Calculated properties

BaLi (Pm-3m) was studied in PBE, where its volume equals 43.1 Å³/atom. AuAgSn3 (C2) (uniaxially strained by +1.5% along [100]) was studied in PBE, where its density of states within about 0.2 eV of the Fermi level equals 0.366 states/eV per atom. Within r²SCAN+rVV10, Tl3SbTeSe2 (Cm) is found to have a density of 7.52 g/cm³, an energy above competing phases of 30 meV/atom and a cohesive energy of 2.89 eV/atom. NaZnScSe3 (R3m) was studied in r²SCAN, where its net magnetic moment equals 0.00 μB/atom. Within r²SCAN+rVV10, BaBi3O5Cl (Cm) is found to have a density of 7.76 g/cm³, an energy above competing phases of 155 meV/atom and a cohesive energy of 4.21 eV/atom. Ba2Sr2Ru2O9 (P321) was studied in a learned potential, on a structure that the potential relaxed and DFT didn't, where its volume by a learned potential, on a structure that it relaxed and DFT didn't equals 14.30 Å³ per atom, its formation energy by a learned potential, on a structure that it relaxed and DFT didn't equals -2.251 eV per atom and its energy above rivals by a learned potential, on a structure that it relaxed and DFT didn't equals 24 meV per atom. Within PBEsol, LuInN2 (P4/mmm) is found to have a density of states within about 0.2 eV of the Fermi level of 0.025 states/eV per atom. Within r²SCAN, Lu9Sc3Ga20O48 (R32) is found to have a density of 7.23 g/cm³, an energy above competing phases of 14 meV/atom and a cohesive energy of 5.82 eV/atom. Th4C2Cl5 (Immm) was studied in r²SCAN, where its volume equals 23.1 Å³/atom. Within PBEsol, pavonite (AgBi3S5) is found to have a density of 6.89 g/cm³. Experimentally, it has a density of 6.72 g/cm³ (calculated from measured unit cell, X-ray density). Within PBEsol, ZnSe (P63/mmc) is found to have a formation energy of -0.39 eV/atom. Experimentally, ZnSe (F-43m) has a formation enthalpy of -164 kJ/mol (experimental value from handbooks). B1 NbC (uniaxially strained by +1.5% along [001]) was studied in LDA, where its resistivity times mean free path, ρλ (in the basal plane) equals 7.031 10⁻¹⁶ Ω m², its resistivity times mean free path, ρλ (along c) equals 7.132 10⁻¹⁶ Ω m², its energy relative to the unstrained cell equals 4.939 meV/atom and its uniaxial stress, positive in tension equals 9.796 GPa.